formula & space group & measured & method & result \\
\hline
Zr2Ag & I4/mmm & volume = 21.08 Å³/atom (diffraction) & PET-OMat-S (machine-learned potential) & atomic volume 22 Å3/atom \\
HfSnO4 & Pmn21 & - & GGA-PBEsol & bulk modulus K 206 GPa \\
Tc2Pd4N & R-3m & - & r²SCAN & density 11.36 g/cm^3; cohesive energy (E_coh) 4.76 eV/atom; total DOS at the Fermi energy 1.049 per eV per atom \\
K2PdBr4 & P4/mmm & volume = 33.79 Å³/atom (diffraction) & GGA-PBEsol & atomic volume 33 Å3/atom \\